Computed values

As measured, Ag2ZnSiO4 (Pc) has a volume of 12.98 Å³/atom (diffraction). We ran r2SCAN+rVV10 on Ag₂ZnSiO₄ (Pc) and found that its mean atomic volume is 12.8 Å³ per atom.

When MnRu (Pm3̄m) is calculated with DFT-r2SCAN, the mean atomic volume is 13.4 Å³ per atom.

We ran HSE06+D3 on BeS (P3̄m1) and found that its mean atomic volume is 15.8 Å³ per atom.

When Ni₂Ge₃O₈ (C2/m) is calculated with DFT-PBEsol, the mean atomic volume is 10.1 Å³ per atom.

We ran DFT-r2SCAN on TmMn2O6 (P-31m) and found that its mean atomic volume is 10.9 Å³ per atom.

When TiS2 (C2/m) is measured, the volume is 39.12 Å³/atom (diffraction). We ran PET-OMAD-S (machine-learned potential) on c-TiS₂ and found that its mean atomic volume is 18.5 Å³ per atom.

When ZrNi5P2 (Immm) is calculated with DFT-r2SCAN, the mean atomic volume is 12.2 Å³ per atom.

As measured, Na2CrF4 (P21/c) has a volume of 12.92 Å³/atom (diffraction). When Na2CrF4 (P21/c) is calculated with r2SCAN+U, the mean atomic volume is 12.6 Å³ per atom.

As measured, TiSe (P63/mmc) has a volume of 17.06 Å³/atom (diffraction). We ran r2SCAN+rVV10 on NiAs-type TiSe and found that its mean atomic volume is 17.0 Å³ per atom.

When Fe4Co8Al3Si (Pm-3m) is calculated with PET-OMat-S (machine-learned potential), the mean atomic volume is 11.4 Å³ per atom.

When CaCu₂O₄ (Ccce) is calculated with DFT-PBEsol, the mean atomic volume is 12.5 Å³ per atom.

We ran HSE06+D3 on BaCaPb (Pnma) and found that its mean atomic volume is 36.4 Å³ per atom.